Calculated properties

PBEsol+DMFT gives a (100)-oriented surface of Pt$_{4}$Ni$_{3}$Sn intermetallic (I4/mmm) (5.8 Å thick film) a Sommerfeld coefficient of 76.296 mJ/(mol K²).
r2SCAN predicts that titanium diantimonide (TiSb2) (I4/mcm) has a formation energy relative to the convex hull of 0.0 meV atom⁻¹, an atomization energy per atom of 3.68 eV per atom, a Fermi-level density of states of 0.18 per eV per atom, a bare electronic specific heat coefficient γ of 1.26 mJ/(mol K²), a crystal density of 7.44 g/cm3 and a SOC-corrected formation energy of -0.414 eV per atom.
r2SCAN predicts that HfCo2P2 (I4/mmm) has a formation energy relative to the convex hull of 61 meV atom⁻¹, an atomization energy per atom of 5.35 eV per atom, a Fermi-level density of states of 0.18 per eV per atom, a bare electronic specific heat coefficient γ of 2.15 mJ/(mol K²), a crystal density of 9.55 g/cm3 and a SOC-corrected formation energy of -0.834 eV per atom.
r2SCAN gives Ag$_{2}$GeS$_{3}$ (Cmc2$_{1}$) a heat capacity at 50 K and constant volume of 55.8 J/(mol K), a heat capacity at 100 K and constant volume of 91.8 J/(mol K), a heat capacity at 200 K and constant volume of 126.0 J/(mol K), a heat capacity at 298 K and constant volume of 137.4 J/(mol K), a heat capacity at 600 K and constant volume of 146.4 J/(mol K) and a heat capacity at 1000 K and constant volume of 148.2 J/(mol K).
r2SCAN gives YPt5Ga2 (Immm) a formation energy relative to the convex hull of 84 meV atom⁻¹, an atomization energy per atom of 5.60 eV per atom, a Fermi-level density of states of 0.38 per eV per atom, a bare electronic specific heat coefficient γ of 7.12 mJ/(mol K²), a crystal density of 14.61 g/cm3 and a SOC-corrected formation energy of -0.789 eV per atom.
PBEsol+DMFT gives TaNbC2 (R3m) a Sommerfeld coefficient of 0.908 mJ/(mol K²).
r2SCAN+rVV10 predicts that amorphous Ge$_{22}$Sb$_{31}$Se$_{47}$ (at.%) (remark: a learned potential made the glass) has a vibrational entropy (300 K) of 5.15 k_B per atom and a zero-point vibrational energy (ZPVE) of 24.0 meV atom⁻¹.
r2SCAN gives gold titanium nitride (AuTi$_{4}$N$_{3}$) (P6$_{3}$/mmc) a formation energy relative to the convex hull of 23 meV atom⁻¹, an atomization energy per atom of 6.15 eV per atom, a Fermi-level density of states of 0.34 per eV per atom, a bare electronic specific heat coefficient γ of 6.32 mJ/(mol K²), a crystal density of 7.85 g/cm3 and a SOC-corrected formation energy of -1.595 eV per atom.
r2SCAN predicts that calcium aluminum phosphide (Ca$_{3}$AlP$_{3}$) (Cmce) has a heat capacity at 50 K and constant volume of 32.9 J/(mol K), a heat capacity at 100 K and constant volume of 89.6 J/(mol K), a heat capacity at 200 K and constant volume of 140.7 J/(mol K), a heat capacity at 298 K and constant volume of 157.5 J/(mol K), a heat capacity at 600 K and constant volume of 170.1 J/(mol K) and a heat capacity at 1000 K and constant volume of 172.9 J/(mol K).
r2SCAN predicts that lithium gadolinium oxide (LiGdO$_{2}$) (Pnma) has a phonon contribution to the entropy (T = 50 K) of 6.0 J/(mol K), a phonon contribution to the entropy (T = 100 K) of 20.4 J/(mol K), a phonon contribution to the entropy (T = 200 K) of 54.0 J/(mol K), a phonon contribution to the entropy (T = 298 K) of 82.8 J/(mol K), a phonon contribution to the entropy (T = 600 K) of 144.4 J/(mol K) and a phonon contribution to the entropy (T = 1000 K) of 193.2 J/(mol K).
r2SCAN gives V$_{3}$NiGa$_{4}$ intermetallic (Pmn2$_{1}$) a formation energy relative to the convex hull of 98 meV atom⁻¹, an atomization energy per atom of 3.99 eV per atom, a Fermi-level density of states of 0.38 per eV per atom, a bare electronic specific heat coefficient γ of 7.28 mJ/(mol K²) and a crystal density of 7.34 g/cm3.
r2SCAN gives W$_{3}$Ru intermetallic (Pm$\bar{3}$n) a lowest q = 0 optical phonon frequency ν$_{opt}$ (minus sign if imaginary) of 70.94 1/cm, a linear CTE α$_{avg}$ (300 K) of 5.897 ppm/K, a mode-averaged Grüneisen parameter at T = 300 K of 2.169, a molar heat capacity at constant pressure and 300 K of 99.28 J/(mol K) and an entropy at 298.15 K of 149.72 J/(mol K).
r2SCAN+rVV10 gives 3R-WS2 (R3m) a V(300 K) of 18.26 Å³/atom, a density ρ at T = 300 K of 7.52 g/cm3, a static bulk modulus of 39 GPa, an inverse compressibility at 0 K of 37 GPa, an inverse compressibility at 300 K of 36 GPa and a constant-pressure heat capacity at 300 K of 63.3 J/(mol K). As measured, it has a volume of 17.74 Å³/atom (diffraction) and a density of 7.73 g/cm³ (3R). As measured, WS2 (C7, P63/mmc) has a heat capacity of 63.5 J/(mol K) (298.15 K). As measured, WS2 (P63/mmc) has a bulk modulus of 61 GPa.
r2SCAN predicts that Ni$_{2}$In$_{3}$ with 4 of 12 In atoms replaced by Sn has a relative formation volume ΔV$_{f}$/V$_{elements}$ of -12.35 %, an energy of formation ΔE$_{f}$ of -0.2008 eV/atom and a signed distance to the convex hull of competing phases (negative if stable) of 0.0259 eV/atom.
PBEsol+DMFT gives TiAu3 (Pm-3m) a Sommerfeld coefficient of 38.632 mJ/(mol K²).
PBEsol+DMFT predicts that orthorhombic VWTa2S8 (Imm2, no. 44) (at p = 1 GPa) has a Sommerfeld coefficient of 18.64 mJ/(mol K²).
r2SCAN gives BaCaGa$_{2}$ intermetallic (Pnma) a formation energy relative to the convex hull of 29 meV atom⁻¹, an atomization energy per atom of 2.93 eV per atom, a Fermi-level density of states of 0.37 per eV per atom, a bare electronic specific heat coefficient γ of 3.44 mJ/(mol K²) and a crystal density of 4.10 g/cm3.
PBEsol predicts that GeSi$_{3}$ (P$\bar{6}$m2) has a lowest q = 0 optical phonon frequency ν$_{opt}$ (minus sign if imaginary) of 68.35 1/cm, a linear CTE α$_{avg}$ (300 K) of 2.856 ppm/K, a linear thermal expansivity normal to the c-axis at 300 K of 2.685 ppm/K, a linear thermal expansion coefficient parallel to the c axis at 300 K of 3.198 ppm/K, a mode-averaged Grüneisen parameter at T = 300 K of 0.448 and a molar heat capacity at constant pressure and 300 K of 83.24 J/(mol K).
r2SCAN gives HfNiPt$_{6}$ intermetallic (P4/mmm) a formation energy relative to the convex hull of 16 meV atom⁻¹, an atomization energy per atom of 6.25 eV per atom, a Fermi-level density of states of 0.98 per eV per atom, a bare electronic specific heat coefficient γ of 18.48 mJ/(mol K²), a crystal density of 19.14 g/cm3 and a SOC-corrected formation energy of -0.595 eV per atom.
PBEsol predicts that CsCl-type RhIn (Pm-3m) has a linear CTE α$_{avg}$ (300 K) of 11.28 ppm/K, a mode-averaged Grüneisen parameter at T = 300 K of 2.381, a molar heat capacity at constant pressure and 300 K of 49.82 J/(mol K) and an entropy at 298.15 K of 74.46 J/(mol K).
r2SCAN gives Pd$_{3}$Pt$_{4}$Sn intermetallic (Pmma) a formation energy relative to the convex hull of 41 meV atom⁻¹, an atomization energy per atom of 5.00 eV per atom, a Fermi-level density of states of 0.89 per eV per atom, a bare electronic specific heat coefficient γ of 16.80 mJ/(mol K²), a crystal density of 16.17 g/cm3 and a SOC-corrected formation energy of -0.202 eV per atom.
r2SCAN gives calcium mercury antimonide (Ca$_{4}$Hg$_{3}$Sb) (I4/mmm) a formation energy relative to the convex hull of 24 meV atom⁻¹, an atomization energy per atom of 2.29 eV per atom, a Fermi-level density of states of 0.34 per eV per atom, a bare electronic specific heat coefficient γ of 6.32 mJ/(mol K²), a crystal density of 6.76 g/cm3 and a SOC-corrected formation energy of -0.798 eV per atom.
r2SCAN predicts that calcium scandium hafnium arsenide (Ca$_{4}$ScHf$_{3}$As$_{8}$) (R$\bar{3}$m) has a formation energy relative to the convex hull of 10 meV atom⁻¹, an atomization energy per atom of 4.77 eV per atom, a Fermi-level density of states of 0.17 per eV per atom, a bare electronic specific heat coefficient γ of 6.6 mJ/(mol K²), a crystal density of 6.08 g/cm3 and a SOC-corrected formation energy of -1.369 eV per atom.
r2SCAN predicts that Hf$_{5}$Rh$_{6}$In intermetallic (Immm) has a formation energy relative to the convex hull of 43 meV atom⁻¹, an atomization energy per atom of 6.45 eV per atom, a Fermi-level density of states of 0.59 per eV per atom, a bare electronic specific heat coefficient γ of 16.7 mJ/(mol K²), a crystal density of 13.12 g/cm3 and a SOC-corrected formation energy of -0.884 eV per atom.